Calculated properties

Calculations on Zn$_{4}$Cd$_{4}$SeS$_{7}$ in P1, no. 1 with r2SCAN+rVV10 yield a calculated VBM–CBM gap of 1.9 eV.
With DFT-HSE06, we obtain for KNa2FeO3 in Pnma a calculated VBM–CBM gap of 4.1 eV.
With HLE16, we obtain for GaCs$_{2}$Cl$_{5}$ in I4mm, no. 107 a calculated VBM–CBM gap of 4.3 eV.
Calculations on Bi$_{2}$Sr$_{3}$O$_{8}$ in R$\bar{3}$m, no. 166 with DFT (LDA) yield a calculated VBM–CBM gap of 1.1 eV.
Calculations on InTi in Pmma, no. 51 with vdW-DF-C09 yield a calculated VBM–CBM gap of 0.0 eV.
With DFT-HSE06, we obtain for BaTeO$_{3}$ (barium tellurite) in Pnma, no. 62 a calculated VBM–CBM gap of 4.4 eV. In the lab, BaTeO3 (P21/m) shows a band gap of 3.7 eV (powder, diffuse reflectance).
Calculations on Ir$_{2}$Pd$_{3}$RuSi$_{3}$ in Ima2, no. 46 with DFT-HSE06 yield a calculated VBM–CBM gap of 0.0 eV.
Calculations on Lu$_{2}$YLa$_{3}$O$_{9}$ in P3m1, no. 156 (+0.5% [0001] uniaxial strain) with PBE0 yield a calculated VBM–CBM gap of 6.1 eV.
With DFT-HSE06, we obtain for C$_{20}$H$_{13}$Br$_{2}$P in P$\bar{1}$, no. 2 a calculated VBM–CBM gap of 3.8 eV.
With DFT-HSE06, we obtain for C11H11Br2N2Sb in P21/m a calculated VBM–CBM gap of 2.8 eV.
Calculations on LaPd2Ge in Pnma with DFT-r2SCAN yield a calculated VBM–CBM gap of 0.0 eV.
With DFT-r2SCAN, we obtain for BaCa2Zn in P4/mmm a calculated VBM–CBM gap of 0.0 eV.